Within PBE, antifluorite Li₂O is found to have a volume of 8.5 Å³/atom. As measured, it has a volume of 8.23 Å³/atom (diffraction).
B2 RuTi (space group Pm-3m) (P = 6 GPa) was studied in PBEsol, where its volume equals 13.8 Å³/atom. Measurements on RuTi (Pm-3m) at ambient pressure find a volume of 14.42 Å³/atom (diffraction).
Within rigid-ion Morse (force field), trigonal ordered Mg₀.₅Zn₀.₅O (space group P3m1) (-1.5% isotropic strain within the (0001) plane) is found to have a volume of 11.7 Å³/atom.
wurtzite OZn (+1.5% [0001] uniaxial strain) was studied in MACE-MPA-0 (machine-learned potential), where its volume equals 12.5 Å³/atom. Measurements on unstrained OZn (P63mc) find a volume of 11.90 Å³/atom (298 K, diffraction).
Within r2SCAN, vacancy-ordered double perovskite Br₆K₂Pd is found to have a volume of 30.6 Å³/atom.
Within r2SCAN, BaMo(PO4)2 (space group C2/m) is found to have a volume of 14.2 Å³/atom. Experimentally, it has a volume of 14.06 Å³/atom (diffraction).
Within EAM (force field), omega-Ti is found to have a volume of 18.1 Å³/atom. Experimentally, Ti (P63/mmc) has a volume of 17.66 Å³/atom (diffraction).
Ba2HfWO6 (space group Fm-3m) was studied in r2SCAN, where its volume equals 13.9 Å³/atom.